{"formula": "hexagonal Ga2Mg3Pt3", "sg": "P63/mcm", "xc": "DFT (r2SCAN)", "Pt 5d electron count per atom (filled states)": 9.3, "occupied Pt 5d band center relative to the Fermi level [eV]": -3.46, "Ga 4s electron count per atom (filled states)": 1.2, "occupied Ga 4s band center relative to the Fermi level [eV]": -7.29, "Ga 4p electron count per atom (filled states)": 2.5, "occupied Ga 4p band center relative to the Fermi level [eV]": -4.44}
{"formula": "bixbyite yttrium(III) oxide", "case": "beryllium–vacancy pair moving on the yttrium sublattice, charge state -4", "xc": "hybrid DFT (HSE06)", "remark": "The guest and the vacancy have formal charges of one sign, so they may repel, and be kept together only by the definition", "Em (3D) [eV]": 2.42}
{"formula": "orthorhombic CN3RuTi3", "sg": "Pmm2", "xc": "DFT-PBEsol", "softest optical mode frequency at q = 0 (negative if unstable) [cm⁻¹]": 58.79}
{"formula": "orthorhombic CaCoSi2", "sg": "Cmcm", "xc": "DFT (r2SCAN)", "CIELAB lightness": 71, "a* coordinate in CIELAB color space": 6, "CIELAB b*": 4, "C*": 7}
{"formula": "BaIn2Te4", "sg": "I4/m", "xc": "r²SCAN+rVV10", "heat of formation [eV/atom]": -0.9}
{"formula": "monoclinic Be2F6Fe", "sg": "C2/c", "xc": "r²SCAN+U", "site-projected magnetic moment of Fe [μ_B]": 3.46}
{"formula": "rhombohedral AlAsGaP", "sg": "R3m", "xc": "DFT (r2SCAN)", "minimum anti-site pair energy [eV]": -0.06}
{"formula": "Ni2H", "sg": "P-3m1", "xc": "DFT (r2SCAN)", "⟨q_Bader⟩(Ni) [e]": 0.13, "⟨q_Bader⟩(H) [e]": -0.26}
{"formula": "Zn2VWO6", "sg": "P21/c", "xc": "r²SCAN+U", "maximum integrated spin magnetization within an atomic sphere [μ_B]": 1.54, "splitting between spin-up and spin-down bands averaged over the top 1 eV of filled states [eV]": 0.046, "avg. spin splitting (CBM to CBM + 1 eV) [eV]": 0.070, "relative energy of the lowest-lying non-altermagnetic spin structure (lowest altermagnet taken as zero) [meV per magnetic atom]": 6.0}
{"formula": "α-zinc pyrovanadate", "xc": "DFT (r2SCAN)", "softest optical mode frequency at q = 0 (negative if unstable) [cm⁻¹]": 73.58, "mean clamped-ion dielectric constant": 4.148, "zero-frequency electronic refractive index (directional average)": 2.037}
{"formula": "trigonal BaGeO6Te", "sg": "P312", "case": "at 600 kelvin", "xc": "DFT (r2SCAN)", "median free path ℓ of the phonons that carry heat [nm]": 11, "median vg of heat-carrying phonons [km/s]": 2.8, "median relaxation time of heat-carrying phonons [ps]": 4.7}
{"formula": "monoclinic STeZr", "sg": "C2/m", "xc": "r²SCAN+rVV10", "Zr 4d electron count per atom (filled states)": 2.7, "Te 5s electron count per atom (filled states)": 1.8, "occupied Te 5s band center relative to the Fermi level [eV]": -10.97, "Te 5p electron count per atom (filled states)": 4.4, "occupied Te 5p band center relative to the Fermi level [eV]": -2.40, "S 3p electron count per atom (filled states)": 4.6}
{"formula": "orthorhombic germanium(IV) sulfide (GeS2)", "sg": "Ibam", "case": "at 300 kelvin", "xc": "r²SCAN+rVV10", "phonon frequency at which cumulative κ_lat reaches 50% of the total [cm⁻¹]": 101, "phonon frequency at which cumulative κ_lat reaches 90% of the total [cm⁻¹]": 229}
{"formula": "tetragonal CdMgY2", "sg": "P4mm", "xc": "PET-OMat-S (machine-learned potential)", "softest optical mode frequency at q = 0 (negative if unstable) [cm⁻¹]": 81.61}
{"formula": "cubic tribarium diphosphide (Ba3P2)", "sg": "Ia-3", "xc": "r²SCAN+rVV10 shifted to the HSE06 gap", "linear absorption coefficient (direct transitions, 589 nm) [per μm]": 0.22, "ideal PCE at 0.5 μm absorber thickness (direct transitions only) [%]": 13.9}
{"formula": "trigonal Mo3S2Te4", "sg": "P3m1", "case": "at a pressure of 4.5 GPa", "xc": "r²SCAN+D3(BJ)", "average volume per atom [A^3/atom]": 21}
{"formula": "tetragonal Ge2MoTi2", "sg": "P4/mbm", "xc": "DFT (r2SCAN)", "C_abs/V of a small sphere in water (400–700 nm) [μm²/μm³]": 12, "C_abs/V of a small sphere in water (700–1350 nm) [μm²/μm³]": 5.1}
{"formula": "tetragonal Hf2O", "sg": "P42/mnm", "xc": "DFT (LDA)", "average volume per atom [A^3/atom]": 15}
{"formula": "tetragonal H2LiPd", "sg": "I41/amd", "xc": "anisotropic Eliashberg theory in PBEsol", "Tc (aniso. Eliashberg) [K]": 0.8}
{"formula": "Fm-3m Ir2P(100) on I41/amd BaCu2O2(001)", "xc": "r²SCAN+rVV10", "remark": "this method failed a lab check: work of separation", "work of separation W_sep [J/m^2]": 2.12}
{"formula": "orthorhombic B3Ba5CNO9", "sg": "C2221", "xc": "hybrid DFT (HSE06)", "theoretical lowest direct bandgap [eV]": 5.07, "theoretical Eg^SOC [eV]": 5.06}
{"formula": "trigonal B2In2NSb3", "sg": "P3m1", "xc": "PET-OMAD-S (machine-learned potential)", "softest optical mode frequency at q = 0 (negative if unstable) [cm⁻¹]": 29.06}
{"formula": "rhombohedral LaNiO3", "xc": "r²SCAN+U", "mean phonon frequency [cm⁻¹]": 296, "Debye characteristic temperature from the first moment of the phonon spectrum [K]": 567, "largest gap in the vibrational density of states (VDOS) [cm⁻¹]": 0, "zero-point vibrational energy [meV atom⁻¹]": 55.0, "heat capacity per unit mass at constant volume and 298 K [J/g·K]": 0.420, "measured": "Debye temperature = 465 K (rhombohedral perovskite, single crystal, calorimetric, specific heat)"}
{"formula": "LiFeO2", "sg": "I41/amd", "case": "spins up-down-up-down", "xc": "DFT-PBEsol", "average nearest-neighbour interatomic distance [Å]": 1.947}